First-principles data

With HSE06 with spin-orbit coupling, we obtain for tetragonal LiSrN (space group #131) a HSE06+SOC band gap of 1.14 eV, a spin splitting at the top of the valence band with the HSE06 hybrid functional of 0.000 meV, an αR (VBM, HSE06) of 0.00 eV Å, a CBM spin splitting (HSE06) of 0.000 meV, a HSE06 conduction-band-edge Rashba constant of 0.00 eV Å and a HSE06 VBM valley splitting of 0.000 meV. Calculations on orthorhombic PbLaTe₂I (space group #25) with HSE06 with spin-orbit coupling yield a HSE06+SOC band gap of 0.46 eV, a HSE06 lowest direct band gap minus fundamental band gap, both including spin–orbit coupling of 0.57 eV and a HSE06 VBM valley splitting of 0.000 meV. With HSE06 with spin-orbit coupling, we obtain for α-GeSe (space group Pnma) a HSE06+SOC band gap of 1.34 eV, a spin splitting at the top of the valence band with the HSE06 hybrid functional of 0.000 meV, an αR (VBM, HSE06) of 0.00 eV Å, a CBM spin splitting (HSE06) of 0.000 meV, a HSE06 conduction-band-edge Rashba constant of 0.00 eV Å and a HSE06 VBM valley splitting of 0.000 meV. Experiment gives it a band gap of 1.13 eV (single crystal, room-temperature absorption).